DFT results

HSE12s predicts that Al2MoRu3 (P4/mmm) (remark: without LO-TO splitting) has a highest phonon wavenumber at q = 0 (without LO–TO splitting) of 400 1/cm. DFT-PBEsol predicts that Cd6MgSeTe6 (R3m) (remark: without LO-TO splitting) has a highest phonon wavenumber at q = 0 (without LO–TO splitting) of 255 1/cm. MACE-MPA-0 (machine-learned potential) predicts that LiBa4AuC2O10 (I-42m) (remark: without LO-TO splitting) has a highest phonon wavenumber at q = 0 (without LO–TO splitting) of 1377 1/cm. r²SCAN+rVV10 predicts that Cl3RbSr (Pnma) (remark: without LO-TO splitting) has a highest phonon wavenumber at q = 0 (without LO–TO splitting) of 240 1/cm. DFT-r2SCAN gives AsTe (I4/mmm) (remark: without LO-TO splitting) a highest phonon wavenumber at q = 0 (without LO–TO splitting) of 224 1/cm. DFT-PBEsol gives BiLaMnO6 (P312) (remark: not the ground state; without LO-TO splitting) a highest phonon wavenumber at q = 0 (without LO–TO splitting) of 632 1/cm. DFT-r2SCAN gives ordered Si0.5Sn0.5 (Cm) (pressurized to 6 GPa) (remark: without LO-TO splitting) a highest phonon wavenumber at q = 0 (without LO–TO splitting) of 503 1/cm. r²SCAN+rVV10 predicts that BaCsS4V (Pnma) (remark: without LO-TO splitting) has a highest phonon wavenumber at q = 0 (without LO–TO splitting) of 527 1/cm. SevenNet-l3i5 (machine-learned potential) predicts that CrRbS2 (R3m) (remark: without LO-TO splitting) has a highest phonon wavenumber at q = 0 (without LO–TO splitting) of 293 1/cm. PET-OMat-S (machine-learned potential) gives Sc3Sb2Se (P-3m1) (remark: without LO-TO splitting) a highest phonon wavenumber at q = 0 (without LO–TO splitting) of 217 1/cm. r²SCAN+U predicts that Ca3Mn2O8 (R-3m) (remark: has imaginary modes; without LO-TO splitting) has a highest phonon wavenumber at q = 0 (without LO–TO splitting) of 903 1/cm. DFT-r2SCAN gives Ag2CaF6Mg (P21/c) (remark: without LO-TO splitting) a highest phonon wavenumber at q = 0 (without LO–TO splitting) of 458 1/cm. DFT-r2SCAN gives Cs2Cu3IrF12 (R-3m) (remark: has imaginary modes; without LO-TO splitting) a highest phonon wavenumber at q = 0 (without LO–TO splitting) of 587 1/cm. HSE06+D3 predicts that ε-indium monoselenide (uniaxial ε_[11-20] = +1.5%, ε⊥ = 0) (remark: without LO-TO splitting) has a highest phonon wavenumber at q = 0 (without LO–TO splitting) of 226 1/cm. When unstrained InSe (P-6m2) is measured, the highest zone-centre phonon is 226 cm⁻¹ (Raman scattering). DFT-r2SCAN predicts that AgCuSb (F-43m) (ε_biax = -4.5% in the (001) plane) (remark: without LO-TO splitting) has a highest phonon wavenumber at q = 0 (without LO–TO splitting) of 193 1/cm. r²SCAN+U predicts that CrF6NaTl2 (Fm-3m) (remark: without LO-TO splitting) has a highest phonon wavenumber at q = 0 (without LO–TO splitting) of 528 1/cm.